Simulation summary

Task: estimate the r²SCAN result for NaZnPO₄ (Imma).
Answer: V/N 11.9 Å3/atom
Measurements on NaZnPO4 (P21/c) find a volume of 12.75 Å³/atom (diffraction).

Q: What does mBJ give for LiN₃ (R3̄m) (remark: doubtful)?
A: The direction-averaged hole mass mh (harmonic mean) is 2.463 m₀.

Task: estimate the an independent-particle absorption spectrum (r2SCAN+rVV10, shifted to G0W0's gap) result for NaSnTeI (Pmm2) (gap: G0W0, wavelength: 1064, thickness: 500).
Answer: calculated absorption onset relative to the band gap 0.01 eV, absorption coefficient at 1064 nm 15.10 per μm, index of refraction n for 1064 nm light 5.12 and Δn at 1064 nm 2.535

Q: What does r2SCAN give for phosphorus-doped ZnTe with a dopant concentration of 10^19.3 cm⁻³, grown at 1000 °C and anion share 0.4?
A: The log10 hole carrier concentration (cm-3) is 19.30, the acceptor energy level is 0.0447 eV, the log10 of the compensating charge concentration in cm⁻³ is 13.31 and the supersaturation of the dopant is -0.524 eV.

Task: estimate the HSE result for CaCuAs (P6₃/mmc).
Answer: calculated minimum direct band gap 1.21 eV

Task: estimate the GGA-PBEsol result for SnHfO₄ (Cmmm).
Answer: V/N 12.4 Å3/atom

Q: What does r²SCAN give for Sm₂Hf₂O₇ pyrochlore (331)?
A: The surface energy σ is 1.38 J m⁻².

Q: What does r²SCAN give for PdCd (P4/mmm)?
A: The V/N is 16.9 Å3/atom.
In experiments on it, the volume is 16.64 Å³/atom (diffraction).

Q: What does r²SCAN give for HfFe₃Ir₈ (P6̄2m)?
A: The theoretical density is 18.26 g/cm3, the energy relative to the most stable decomposition products is 172 meV per atom, the cohesive energy (E_coh) is 6.66 eV per atom and the electronic DOS g(EF) is 0.94 per eV per atom.

Q: What does r²SCAN give for Ti₂RuAu₂ (I4/mmm) (NSP calculation)?
A: The theoretical density is 12.37 g/cm3, the cohesive energy (E_coh) is 5.02 eV per atom and the electronic DOS g(EF) is 0.775 per eV per atom.

Task: estimate the HSE result for PbAl₂I₈ (P2/c).
Answer: calculated band gap 3.64 eV

Q: What does r2SCAN, of the electrons alone, at long wavelengths give for SrBi2S4 (R-3m)?
A: The double refraction is 0.580 and the n is 2.894.

Q: What does r²SCAN give for La₂Rh₂In (P4/mbm)?
A: The magnetization M is 0.00 μB/atom.

Task: estimate the r2SCAN+rVV10 result for 211 MAX phase V₂AlC (101̄0).
Answer: E_vac − EF 4.37 eV

Q: What does SCAN give for Ta (Fm-3m)?
A: The N(E) within ~0.2 eV of EF is 1.128 states/eV per atom and the average Fermi velocity is 6.051 10⁵ m/s.

Q: What does HSE give for CsPdTe₂ (Cmce)?
A: The calculated band gap is 1.31 eV.